crystal & space group & case & functional & bulk modulus B$_0$ [GPa] & observed \\
\hline
Ba4CaSc3Sb4 & I-42m & - & PET-OMat-S (machine-learned potential) & 27 & - \\
MgRh5 & P-62m & - & PBEsol & 218 & - \\
BeHgGe2As4 & Ama2 & - & PET-OMAD-S (machine-learned potential) & 64 & - \\
TaPd & R$\bar{3}$m & - & vdW-DF3-opt1 & 212 & - \\
Ba3Ag4Zn4 & Immm & - & r²SCAN & 39 & - \\
Sr$_3$Au$_4$In$_4$ & Immm & - & r²SCAN & 60 & - \\
CsHfV$_{12}$Sn$_7$Sb$_7$ & P$\bar{6}$m2 & - & r2SCAN+rVV10 & 57 & - \\
CaLa$_2$As$_2$Te & P3m1 & - & r2SCAN+rVV10 & 57 & - \\
V$_5$Mo & Cmmm & - & r²SCAN & 169 & - \\
EuSi$_6$ & Cmcm & - & r²SCAN & 84 & - \\
NiAuBi & F-43m & - & r²SCAN & 107 & - \\
ZrTi4In & Cmmm & - & r²SCAN & 100 & - \\
LuRhAl & Pnma & - & r²SCAN & 124 & - \\
K$_4$GeSe$_4$ & Pnma & - & r2SCAN+rVV10 & 18 & - \\
KNb$_7$O$_9$ & P4/mmm & - & r²SCAN & 211 & - \\
Sr$_3$Ni$_4$Cu$_2$P$_6$ & Immm & - & r²SCAN & 85 & - \\
Ca$_2$Rh$_2$In & P4/mbm & - & r²SCAN & 79 & - \\
Nb$_2$Ni$_3$Pt & C2 & - & PET-OMat-S (machine-learned potential) & 203 & - \\
Y2IrGa8 & P4/mmm & - & r²SCAN & 88 & - \\
ZrNiCuZn & F-43m & - & PBEsol & 150 & - \\
BaRhZnIn & R3m & - & r²SCAN & 52 & - \\
CsNbSBr$_4$ & C2 & - & r2SCAN+rVV10 & 14 & - \\
Ca$_2$ZnN$_2$ & I4/mmm & - & r²SCAN & 88 & - \\
Li$_3$MgGe & Cmcm & - & r2SCAN+rVV10 & 36 & - \\
rutile-type CoF$_2$ & - & - & vdW-DF-cx & 110 & bulk modulus = 104 GPa (at room temperature, by x-ray diffraction under pressure) \\
Pb$_4$Mg$_2$Se$_5$Te & P$\bar{3}$m1 & same cell size and shape as Pb$_4$Cd$_2$Se$_5$Te & r²SCAN & 48 & - \\
RuPSe & P21/c & - & PBEsol & 172 & - \\
NbW$_3$ & Fm$\bar{3}$m & - & PBEsol & 290 & - \\
TlTiSbO$_6$ & P312 & - & r²SCAN & 153 & - \\
LiSn2Te3 & Immm & - & r2SCAN+rVV10 & 41 & - \\
C$_{20}$H$_{38}$N$_2$O$_8$ & P$\bar{1}$ & - & r2SCAN+rVV10 & 13 & - \\
Nb$_3$ZnC$_2$ & P6$_3$/mmc & - & r²SCAN & 195 & - \\